Within DFT (r2SCAN), Cu2BeSiS4 (space group I-42m) is found to have a max. phonon frequency of 607 cm⁻¹, a maximum ωLO(Γ) of 605 cm⁻¹, a ⟨ωph⟩ of 280 cm⁻¹, a TD derived from the average phonon frequency of 537 K, a largest gap in the phonon spectrum of 59 cm⁻¹ and an E_ZPE of 52.1 meV per atom.
Sr2CuWO6 (space group I4/m) was studied in DFT (r2SCAN), where its max. phonon frequency equals 842 cm⁻¹, its ⟨ωph⟩ equals 312 cm⁻¹, its TD derived from the average phonon frequency equals 599 K, its largest gap in the phonon spectrum equals 67 cm⁻¹, its E_ZPE equals 58.1 meV per atom and its gravimetric heat capacity at constant volume (298 K) equals 0.387 J/(g K). When it is measured, the Debye temperature is 361 K (polycrystal, calorimetric, T^3 term of the heat capacity below 10 K).
Sr2Co(BO3)2 (space group C2/m) was studied in r2SCAN+U, where its max. phonon frequency equals 1372 cm⁻¹, its maximum ωLO(Γ) equals 1372 cm⁻¹, its ⟨ωph⟩ equals 460 cm⁻¹, its TD derived from the average phonon frequency equals 883 K, its largest gap in the phonon spectrum equals 230 cm⁻¹ and its E_ZPE equals 85.6 meV per atom.
Within r2SCAN+rVV10, MgCd3Se4 (space group P-43m) is found to have a max. phonon frequency of 300 cm⁻¹, a maximum ωLO(Γ) of 299 cm⁻¹, a ⟨ωph⟩ of 141 cm⁻¹, a TD derived from the average phonon frequency of 271 K, a largest gap in the phonon spectrum of 76 cm⁻¹ and an E_ZPE of 26.2 meV per atom.